DFT-r2SCAN run on HfLu2O4S (space group Cmcm, #63) finished: atomic volume = 14 Å³/atom
DFT-r2SCAN run on OsAc4Br4 (space group C2/c, #15) finished: atomic volume = 38 Å³/atom
DFT-r2SCAN run on Be2Th2I (space group P6_3/mmc, #194) finished: formation energy from the elements = -0.4 eV per atom
r2SCAN+rVV10 run on CdKPS4 (space group I-4, #82) finished: largest principal effective mass of holes = 1.05 m_e, energy separation between the highest and second-highest valence bands at the VBM k-point = 0.40 eV, minimum vertical separation between the two lowest conduction bands near the CBM = 1.11 eV, smallest separation ΔE_min to the next band for near-edge hole states = 0.34 eV
r2SCAN+rVV10 run on CrSCl (space group Pmmn) finished: crystallographic density Dx = 3.32 g/cm3, E_compound − E_competing phases = 0 meV atom⁻¹, energy of cohesion = 4.01 eV per atom
DFT-r2SCAN run on Cd2PdSr (space group Cmcm, #63) finished: spectral bandwidth of optical hyperbolicity = 0.00 eV, chroma in the L*a*b* color space = 12, lightness in CIE L*a*b* colour space = 84, redness (a*) = 4, color coordinate b* = 12, lowest of the three principal plasma energies = 3.60 eV
DFT-r2SCAN run on MgZrO3 (space group R-3) finished: crystallographic density Dx = 4.68 g/cm3, E_compound − E_competing phases = 70 meV atom⁻¹, energy of cohesion = 6.55 eV per atom
DFT-PBE run on WVCu3O7 (space group R3m, #160) finished: atomic volume = 58 Å³/atom
DFT (LDA) run on LaKS2 (space group R-3m, #166) finished: orientationally averaged effective hole mass (harmonic average) = 0.715 m_e
DFT-r2SCAN run on rock-salt NbC finished: D(E) averaged from about 0.4 eV below to about 0.4 eV above EF = 0.353 states/eV per atom, Drude plasma energy ħω_p averaged over directions = 7.649 eV, product of resistivity and electron mean free path, averaged over directions = 7.176 10⁻¹⁶ Ω m²
DFT-PBEsol run on LiBF4 (space group Pmn2_1, #31) finished: calculated bandgap = 8.8 eV
r2SCAN+U+rVV10 run on VRbBr3 (space group P6_3/mmc, #194) finished: crystallographic density Dx = 4.22 g/cm3, E_compound − E_competing phases = -30 meV atom⁻¹
r2SCAN+rVV10 run on chalcopyrite CdGeP2 (space group I-42d) finished: formation energy from the elements = -0.2 eV per atom [experiment: formation enthalpy = -97.2 kJ/mol]
DFT-r2SCAN run on defect stannite Ga2ZnSe4 (space group I-42m, #121) finished: formation energy from the elements = -0.8 eV per atom
DFT-HSE06 run on Zn5Te4I2 (space group P-4m2, #115) finished: calculated bandgap = 2.5 eV
BLYP run on AlRu2Ti (space group P4/mmm, #123) finished: D(E) averaged from about 0.2 eV below to about 0.2 eV above EF = 0.568 states/eV per atom, avg. Fermi velocity vF = 4.414 10⁵ m/s
DFT-PBEsol run on B2 TiRu (space group Pm-3m) finished: bulk resistivity at room temperature = 5 micro-ohm cm
DFT-PBEsol run on Ba (space group Im-3m, #229), +2.4% strain along the [111] axis, no transverse cell relaxation finished: mean nearest-neighbour distance = 4.239 angstrom, shortest center-to-vertex distance in the Ba coordination polyhedron = 4.239 angstrom, maximum distance from Ba to its first-shell neighbors = 4.329 angstrom
DFT-r2SCAN run on Na5Ca2AlP4O16 (space group Cc, #9) finished: static εr = 8
PET-OMAD-S (machine-learned potential) run on GaN finished: elastic tensor component C44 = 87.39 GPa, Poisson's ratio (Voigt–Reuss–Hill average) = 0.263, Vickers hardness (empirical model) = 15.47 GPa, vL (polycrystal) = 7.223 km s⁻¹, isotropic aggregate VS = 4.095 km s⁻¹, θD from the mean sound velocity = 602.6 K [experiment: C44 = 101 GPa (wurtzite), Poisson's ratio = 0.18 (single crystal, 298 K), Vickers hardness = 12 GPa (wurtzite, single crystal, 2 N load, average, as-grown, Vickers indentation), longitudinal speed of sound = 7.8 km/s (from the single-crystal elastic constants), transverse speed of sound = 4.44 km/s (from the single-crystal elastic constants), Debye temperature = 600 K (wurtzite)]
DFT-PBEsol run on C (space group Fd-3m), at 4 GPa (remark: without LO-TO splitting) finished: highest-frequency Γ mode without LO–TO splitting = 1321 cm^-1 [experiment: C (diamond, Fd-3m) at ambient pressure: highest zone-centre phonon = 1332 cm⁻¹ (single crystal, Raman)]
DFT-PBEsol run on ordered Sc0.5Al0.5N (space group P3m1, #156) finished: lowest zone-center optical phonon frequency (negative if imaginary) = 207.2 cm^-1, directionally averaged lattice thermal conductivity κL at 300 K = 69.10 W/m·K, in-plane (⊥ c) lattice thermal conductivity at 300 K = 74.90 W/m·K, κL,c(300 K) = 57.52 W/m·K, average lattice thermal conductivity of the isotopically pure crystal at 300 K = 69.14 W/m·K
r2SCAN+rVV10 run on AlSrSiH (space group P3m1, #156) finished: crystallographic density Dx = 3.15 g/cm3, E_compound − E_competing phases = -57 meV atom⁻¹, energy of cohesion = 3.75 eV per atom
r2SCAN+U run on Na2TiCl6 (space group P-31c) finished: atomic volume = 25 Å³/atom
PW91 run on (10-10) Ru2Rh surface (space group P-3m1, #164), 11.7 Å thick film (remark: doubtful: it includes the strain energy of another functional's geometry) finished: specific surface energy = 2.8 J/m2
DFT-PBE run on (11-20) SnPbSSe surface (space group R3m, #160), 6.4 Å thick film finished: specific surface energy = 0.4 J/m2
PBEsol+DMFT at 600 K, paramagnetic run on O3-TiNaO2, double counting: following, kelvin: 600 finished: Eg (DMFT, paramagnetic) = 0.0 eV, m*/m_band (DMFT) = 1.8, DMFT-calculated electronic heat capacity coefficient per f.u. = 9.7 mJ/(mol K²), maximum single-axis long-lived local moment of the paramagnetic phase from DMFT = 0.4 μB, largest DMFT instantaneous on-site magnetic moment (z component) = 1.35 μB
DFT-PBEsol run on NbHf2CN2 (space group P-3m1, #164) finished: atomic volume = 11 Å³/atom
DFT-r2SCAN run on Sc2ZnSe4 (space group Pnma, #62) (remark: without LO-TO splitting) finished: highest-frequency Γ mode without LO–TO splitting = 306 cm^-1
PET-OMat-S (machine-learned potential) run on hexagonal diamond Si (space group P63/mmc) finished: atomic volume = 20 Å³/atom [experiment: Si (Fd-3m): volume = 20.02 Å³/atom (298 K, diffraction)]
PET-OMat-S (machine-learned potential) run on Al5RhMo2 (space group P4/mmm, #123) finished: formation energy from the elements = -0.3 eV per atom
PBEsol+DMFT at 600 K, paramagnetic run on MgMnTe2 (space group P-3m1), double counting: following, kelvin: 600 finished: PM-phase electronic gap within DMFT = 1.4 eV, maximum single-axis long-lived local moment of the paramagnetic phase from DMFT = 4.8 μB, largest DMFT instantaneous on-site magnetic moment (z component) = 4.81 μB